Simulation summary

- Mn2RuAl [F-43m]: r2SCAN real relative permittivity (n² − k²) at 633 nm 8.2, ε″(633 nm) 26
- hexagonal Hf6PtBi2 [P-62m]: r2SCAN B0 126 GPa
- cubic Pd4InSb12 [Im-3]: r2SCAN+rVV10 band center ε_5s − EF of occupied Sb states -9.52 eV, number of 5p electrons per antimony atom in filled states 3.2, band center ε_5p − EF of occupied Sb states -3.53 eV
- orthorhombic Sr3TeSe2 [Immm], electron carriers: HSE06 + spin-orbit coupling peak τ-scaled power factor σS²/τ at room temperature 10 ×10¹⁰ W/(m K² s), peak τ-scaled power factor σS²/τ at 600 K 27 ×10¹⁰ W/(m K² s), peak τ-scaled power factor σS²/τ at 900 K 46 ×10¹⁰ W/(m K² s)
- rhombohedral Ca3SiO5 [R3m], Li on Ca's site, site 9b at 0.18 0.82 0.55: r2SCAN with HSE06 band edges (remark: further charges may be stable; The perfect crystal gains by a distortion that a defect or a carrier set off in another calculation, so it is probably unstable at 0 K, and these numbers are for the undistorted form) PL band width W(300 K) for electron capture by the 0 state 0.69 eV
- Mg3In2GaAs3Se3 [Pmm2]: the study of doping limits (r2SCAN, against HSE06's band edges) p-type Fermi level limit above Ev -0.16 eV, n-type doping limit below the conduction band minimum -0.42 eV
- monoclinic NbWS4 [C2/m]: LDA ΔHf -1.07 eV atom⁻¹
- monoclinic Ba5Pd2Au5 [C2/m]: r2SCAN Vzz at the Pd nucleus 9.79 ×10²¹ V/m², EFG asymmetry parameter η at the Pd site 0.07, magnitude of the Pd quadrupole coupling constant 156 MHz, highest ν_NQR(Pd) 46.8 MHz
- trigonal SrSn2Ge2 [P-3m1]: PET-OMat-S (machine-learned potential) (remark: without LO-TO splitting) maximum zone-center phonon frequency (no LO-TO splitting) 179 1/cm
- tetragonal Zr2PdAl2 [P4/mbm]: PBEsol (remark: without LO-TO splitting) maximum zone-center phonon frequency (no LO-TO splitting) 393 1/cm
- Hf5RhSb2 [I4/mcm]: r2SCAN Vzz at the Rh nucleus -1.22 ×10²¹ V/m², EFG asymmetry parameter η at the Rh site 0.00, Vzz at the Sb nucleus 15.1 ×10²¹ V/m², EFG asymmetry parameter η at the Sb site 0.62, magnitude of the Sb quadrupole coupling constant 198 MHz, highest ν_NQR(Sb) 55.7 MHz
- orthorhombic MgSnAsP [I212121], tin vacancy (V_Sn), under the most favorable growth conditions for the defect: r2SCAN+rVV10 with HSE06 band edges (remark: further charges may be stable) charge-state +2 formation energy (EF at the VB maximum) 1.52 eV, charge-state +1 formation energy (EF at the VB maximum) 1.74 eV, charge-state 0 formation energy (EF at the VB maximum) 2.09 eV, charge-state -1 formation energy (EF at the VB maximum) 3.98 eV, charge-state -2 formation energy (EF at the VB maximum) 5.70 eV, charge-state -3 formation energy (EF at the VB maximum) 7.92 eV
- CaAg6Au6 [Immm]: r2SCAN unscreened Drude plasma energy 6.02 eV, unscreened plasma energy (minimum over polarisation directions) 5.77 eV, localized surface plasmon resonance quality factor −ε1/ε2 at 633 nm 2.0, absorptance averaged over the solar spectrum in the opaque limit 24 %, T_vis of a 10 nm film 48 %, hyperbolic bandwidth 0.00 eV
- monoclinic Na5TlSn3 [P21/c]: r2SCAN effective mass of holes in the b direction 0.44 mₑ, hole effective mass at 5° from the c axis 0.49 mₑ, hole effective mass at 5° from the a* axis 1.9 mₑ
- triclinic MgTaF6 [P-1]: r2SCAN spin-orbit-corrected cohesive energy E_coh 5.29 eV atom⁻¹
- WRu7 [P-6m2]: r2SCAN interband part of Im ε(ω) at a photon energy of 3 eV 33, interband part of Im ε(ω) at a photon energy of 5 eV 11
- K2HgSnPo4 [I-42m]: r2SCAN+rVV10 in-plane electron effective mass m*ab 0.18 mₑ, electron m* (∥ c) 0.21 mₑ
- tetragonal ZrIr2Pd [P4/mmm]: r2SCAN interband part of Im ε(ω) at a photon energy of 3 eV 29, interband part of Im ε(ω) at a photon energy of 5 eV 12
- orthorhombic GeSi11C12 [Pmc21]: r2SCAN+rVV10 B0 227 GPa
- triclinic MgMoO4·H2O [P-1], electron carriers: HSE06 + spin-orbit coupling thermopower at room temperature for a doping level of 1e+18 cm⁻³ -690 μV K⁻¹, thermopower at room temperature for a doping level of 1e+19 cm⁻³ -491 μV K⁻¹, thermopower at room temperature for a doping level of 1e+20 cm⁻³ -295 μV K⁻¹, thermopower at room temperature for a doping level of 1e+21 cm⁻³ -117 μV K⁻¹
- monoclinic Ni2SbTe3 [C2/m]: r2SCAN number of 3d electrons per nickel atom in filled states 8.8, band center ε_3d − EF of occupied Ni states -2.52 eV, number of 5s electrons per antimony atom in filled states 1.9, band center ε_5s − EF of occupied Sb states -9.22 eV, number of 5p electrons per antimony atom in filled states 3.3, band center ε_5p − EF of occupied Sb states -3.09 eV
- MgZr3Ti2 [P4/mmm], In substituting for Mg, 1 in 4: optB88-vdW density of electronic states g(E) within roughly 0.4 eV on either side of the Fermi level 1.170 states/eV per atom
- hexagonal La3RhIn3Si2 [P-62m]: r2SCAN average imaginary part of the interband relative permittivity (800–2500 nm) 20
- I41/amd Sn(101) on I-42m Cu2CdGeSe4(103): r2SCAN+rVV10 (remark: this method failed a lab check: work of separation) W_sep 0.76 J m⁻²
- orthorhombic lead zirconate (PbZrO3) [Imma]: r2SCAN atomic volume 14.2 Å³/atom; vs measured: PbZrO3 (Pbam): volume 14.27 Å³/atom (100 K, diffraction)
- hexagonal MnRhP [P-62m]: r2SCAN magnetization M 0.00 μ_B/atom; vs measured: saturation moment per atom 1 μB (4.2 K, magnetization)
- PtCuAl3 [P21/m]: r2SCAN interband part of Im ε(ω) at a photon energy of 0.5 eV 54, interband part of Im ε(ω) at a photon energy of 0.75 eV 44, interband part of Im ε(ω) at a photon energy of 1 eV 31, interband part of Im ε(ω) at a photon energy of 1.25 eV 24, interband part of Im ε(ω) at a photon energy of 1.5 eV 21, interband part of Im ε(ω) at a photon energy of 2 eV 13
- Rh3Si [Pnma]: r2SCAN average volume of rhodium atoms by Bader partitioning 14.7 Å^3, average volume of silicon atoms by Bader partitioning 9.2 Å^3
- orthorhombic calcium hafnate (CaHfO3) [Imma], neutral calcium vacancy (V_Ca), relative to the pure elements, supercell of 30 atoms: HSE06 (remark: doubtful: it includes the strain energy of another functional's geometry) E_f 9.96 eV
- Na2CaP2O7 [P-1], electrons: HSE06 + spin-orbit coupling peak τ-scaled power factor σS²/τ at room temperature 3.0 ×10¹⁰ W/(m K² s), peak τ-scaled power factor σS²/τ at 600 K 8.4 ×10¹⁰ W/(m K² s), peak τ-scaled power factor σS²/τ at 900 K 15 ×10¹⁰ W/(m K² s)
- hexagonal Al5C3N(0001) on a cubic CeO2(111) substrate: r2SCAN+rVV10 with HSE06 band edges valence band offset of Al5C3N with respect to CeO2 2.22 eV, conduction band offset of Al5C3N with respect to CeO2 1.04 eV
- rhombohedral Ag3Bi3SnSe8 [R-3m]: r2SCAN+rVV10 B0 57 GPa